Calculated properties

Formula & Space group & Case & Functional & Mean atomic volume [Å^3/atom] & expt. \\
\hline
rhombohedral Bi2Se3 & R-3m & -1.5% uniaxial strain along [1-100] & GFN1-xTB (tight binding) & 25.6 & unstrained Bi2Se3 (R-3m): volume = 28.38 Å³/atom (diffraction) \\
germanium carbide & P-6m2 & - & GGA-PBEsol & 11.0 & - \\